DFT results

Cs2ReBr5Cl in No. 107 / HSE06 / calculated band-gap energy: 2.80 eV
NaN3 in R-3m / r²SCAN / rate of change of the band gap with pressure: -51.1 meV/GPa / calculated band gap volume deformation potential: 1.32 eV / calculated direct-gap volume deformation potential aV: 0.80 eV / bulk modulus under hydrostatic loading: 25.8 GPa; vs measured: NaN3 (C2/m): bulk modulus 17.56 GPa (equation of state)
La2Pt3Au4 in No. 69 / r²SCAN / mean atoms-in-molecules (AIM) charge on La: 1.70 e / mean atoms-in-molecules (AIM) charge on Pt: -0.52 e / mean atoms-in-molecules (AIM) charge on Au: -0.46 e
ZrTa in No. 129 / EAM (force field) / lowest optical phonon frequency at Γ (imaginary shown as negative): 110.8 cm-1
Ba3Ga4O9 in No. 2 / r²SCAN / cell volume per atom: 16.8 Å³ per atom
K5CuAs2 in P63/mmc / r2SCAN+rVV10 and r2SCAN / frequency ω of the strongest infrared-active mode: 116 cm-1 / infrared intensity IIR of the strongest IR-active phonon: 208 km/mol / summed IR intensity ΣI_IR: 855 km/mol / largest ωLO among the polar modes: 287 cm-1
YP3O9 in No. 11 / r2SCAN shifted to the HSE06 gap / refractive index in the long-wavelength limit: 1.56 / optical dielectric constant: 2.43 / index of refraction at 589 nm: 1.57 / long-wavelength Δn: 0.025 / birefringence at 589 nm: 0.026 / Abbe value: 76
TaRh6Ga5 in Cmmm / r²SCAN / mean atoms-in-molecules (AIM) charge on Ta: 1.56 e / mean atoms-in-molecules (AIM) charge on Rh: -0.74 e / mean atoms-in-molecules (AIM) charge on Ga: 0.58 e
ScMg6Ag in P4/mmm / r²SCAN / plasma energy: 4.82 eV / r.m.s. Fermi speed: 6.81 ×10⁵ m/s / λ × ρ0: 15.4 ×10⁻¹⁶ Ω m² / plasma frequency along the direction where it is lowest: 4.08 eV / largest intraband plasma frequency: 5.15 eV / electrical resistivity times electron mean free path (ρ·λ) for transport along the best axis: 13.8 ×10⁻¹⁶ Ω m²
(0 1 0) GaSbO4 surface in No. 65, top layer O, then GaSbO2 / r²SCAN / perpendicular relaxation of the outermost oxygen atoms away from the slab's central plane: 0.05 Å
monoclinic TlGaS2 in No. 15 / HSE06 / calculated Eg^dir: 2.38 eV / calculated Eg^SOC: 2.05 eV / calculated smallest same-k valence-to-conduction gap with SOC: 2.12 eV; vs measured: smallest direct gap 2.62 eV (monoclinic, single crystal, low temperature, exciton peak plus estimated exciton binding energy, exciton absorption), band gap 2.45 eV (direct)
Y5SiTe5 in C2/m / r2SCAN+rVV10 / absorption cross section per particle volume (C_abs/V) for a small sphere immersed in water, 400 to 700 nm: 9.4 μm²/μm³ / absorption cross section per particle volume (C_abs/V) for a small sphere immersed in water, 700 to 1350 nm: 4.1 μm²/μm³